Computed values

compound & symmetry & system & method & remark & result & observed \\
\hline
NaMn(SO4)2 & C2/m & - & HSE & - & calculated least direct gap 2.86 eV & - \\
Cs2ZnPo2 & Ibam & - & r²SCAN shifted to the HSE06 gap + SOC & - & calculated onset above band gap 0.11 eV; onset of direct absorption at 10 per μm 2.41 eV; direct absorption at 589 nm 5.6 per μm; efficiency of an ideal solar cell 0.5 μm thick by direct absorption 27.7 % & - \\
tetragonal Ta5Si3(211) deposited on monoclinic As2Te3(001) & - & - & r²SCAN+rVV10 & - & shortest distance across 2.44 Å; interface dipole 0.0726 eV & - \\
crystalline TaZr on amorphous ZrO2 with 4.5 O/nm² between them & - & - & r²SCAN with HSE06 band edges & a learned potential made the glass; doubtful & hole barrier 4.232 eV & - \\
C10H12CoN2O8S2 & C2/c & - & r²SCAN+rVV10 & - & field gradient Vzz (N) -7.19 ×10²¹ V/m²; field gradient's asymmetry (N) 0.12; quadrupole coupling size (N) 3.55 MHz; highest NQR line (N) 2.77 MHz; field gradient Vzz (Co) -12.4 ×10²¹ V/m²; field gradient's asymmetry (Co) 0.85 & - \\
YPt2Sn & P63/mmc & - & r²SCAN & - & volume 20.2 Å³/atom & - \\
Ca24Co5AlO36 & P-3 & - & r²SCAN+U & the magnetic order is undecided & largest atomic moment 1.09 μB; magnetisation 0.09 T; size of the spin polarisation at Fermi level 97 %; lead of parallel spins over the best other order 1 meV per magnetic atom & - \\
Ca2Pt7CuP3 & I-4m2 & - & r²SCAN & - & elastic constant (C11) 239 GPa; elastic constant (C12) 120 GPa; elastic constant (C13) 133 GPa; elastic constant (C33) 244 GPa; elastic constant (C44) 54.5 GPa; elastic constant (C66) 49.7 GPa & - \\
La3InO6 & Cmc21 & n-type carriers & HSE06 + SOC & - & Seebeck coefficient at 600 K (doping 1e+18 per cm³) -505 μV/K; Seebeck coefficient at 600 K (doping 1e+19 per cm³) -310 μV/K; Seebeck coefficient at 600 K (doping 1e+20 per cm³) -134 μV/K & - \\
YNiGaGe2(131) & Cmmm & top layer NiGaGe2, then 2 Y & r²SCAN & - & work function 4.04 eV & - \\
rutile zinc fluoride & - & at T = 300 K & r²SCAN & - & lattice thermal conductivity 7.8 W/(m K); isotopically pure lattice thermal conductivity 7.8 W/(m K); lattice thermal conductivity in 100 nm grains 6.2 W/(m K); lattice thermal diffusivity 2.5 mm²/s; isochoric heat capacity 3.11 MJ/(m³ K); heat capacity weighted anharmonic linewidth percent of frequency 3.3 & - \\
Y4Co3MnO14 & R-3m & - & r²SCANh & - & calculated least direct gap 2.08 eV; density 5.72 g/cm³; energy above competing phases 46 meV/atom & - \\
rocksalt ytterbium phosphide & - & - & DFT-LDA & - & volume 20.2 Å³/atom & volume 21.39 Å³/atom (diffraction) \\
KCaF3 & Pnma & Ba on K's site, in the growth that favours it most & r²SCAN with HSE06 band edges & further charges may be stable & formation energy with Fermi level in mid gap -2.39 eV & - \\
Ni2ZnGe & Fm-3m & - & r²SCAN & - & phonon-limited resistivity at 300 K 15.0 μΩ cm & - \\
Rb6ZnCoO5 & Cm & - & r²SCAN+U & - & net moment 0.23 μB/atom & - \\